- AgScMo2O8 (P-3m1): r2SCAN mass per unit volume 4.20 g/cm^3
- In₂CaSb₂ (P6₃/mmc): r2SCAN+rVV10 ε_2 at 0.5 eV excluding the intraband (Drude) term 0.01, ε_2 at 0.75 eV excluding the intraband (Drude) term 0.23, ε_2 at 1 eV excluding the intraband (Drude) term 0.78, ε_2 at 1.25 eV excluding the intraband (Drude) term 1.7, ε_2 at 1.5 eV excluding the intraband (Drude) term 2.5, ε_2 at 2 eV excluding the intraband (Drude) term 9.7
- GaLiRb₂F₆ (R-3m), element: Rb: r2SCAN, initial state alone site-averaged Rb 3d5/2 BE (initial-state approximation) 104.45 eV, range of initial-state Rb 3d5/2 binding energies across sites 0.05 eV
- HgKCsO₂ (I4mm): HSE06 mass per unit volume 5.155 g/cm^3, a 4.255 Å, c lattice constant 14.40 Å, average nearest-neighbor distance at the 5-coordinate K site 2.991 Å
- MnCaLiCl₅ (C2/c): HSE06 computed lowest direct bandgap 5.94 eV
- VSrGe₃ (P6₃/mmc): r2SCAN heat of formation -0.41 eV per atom
- Aurivillius-phase strontium bismuth niobium oxide (Cmc2₁): HSEsol heat of formation -2.40 eV per atom
- ScY₃Ca₃Se₈ (R-3m): HSE06 computed energy band gap 0.00 eV
- CaBaGe₂ (Pnma): r2SCAN Drude plasma energy ħΩ_p 1.31 eV, square root of the mean-square Fermi velocity 2.82 ×10⁵ m/s, resistivity–mean free path product (ρλ) 87.0 ×10⁻¹⁶ Ω m², min. plasma freq. 0.97 eV, maximum plasma frequency 1.71 eV, ρλ along the most favorable axis 56.2 ×10⁻¹⁶ Ω m²
- amorphous SiO2-SrO-Sc2O3 (35.6 mol% SrO and 11.1 mol% Sc2O3, balance SiO2): HSE06 (remark: a learned potential made the glass) computed electronic gap counting tail states 5.487 eV
- niobium tin carbide MAX phase (P6₃/mmc): r2SCAN0 polycrystalline shear modulus G 103 GPa, isotropic modulus of elasticity E 261 GPa, Poisson's ratio (polycrystalline average) 0.271, stiffness matrix element C11 301 GPa, stiffness matrix element C12 116 GPa, stiffness matrix element C13 144 GPa [experiment: Young's modulus = 216 GPa]
- AlPt₂Y₂ (Immm): r2SCAN unscreened plasma energy of the conduction electrons 4.35 eV, minimum unscreened plasma energy over polarizations 2.64 eV, energy of the lowest-lying plasmon 13.30 eV, −ε_1/ε_2 at 633 nm 0.34, solar absorptance of an opaque sample 40 %, daylight transmittance of a 10 nm film 37 %
- SnCu₂Y₂ (Immm): r2SCAN 5p-projected electron count per Sn site in the occupied bands 3.4, occupied Sn 5p band center relative to the Fermi level -2.77 eV
- Ga₂ZnCo₄Fe₄Ti (I-4m2), (114) facet: r2SCAN E_surf 2.11 J m⁻²
- InAu₅ (C2/m): r2SCAN 5d-projected electron count per Au site in the occupied bands 9.7, occupied Au 5d band center relative to the Fermi level -4.58 eV, 5s-projected electron count per In site in the occupied bands 1.3, occupied In 5s band center relative to the Fermi level -6.33 eV, 5p-projected electron count per In site in the occupied bands 2.4, occupied In 5p band center relative to the Fermi level -4.37 eV
- In₂Ag₂Te₃S (C2), Te-on-S antisite, growth conditions most conducive to defect formation: r2SCAN+rVV10 with HSE06 band edges ΔH_f (E_F = E_VBM + E_g/2) -0.10 eV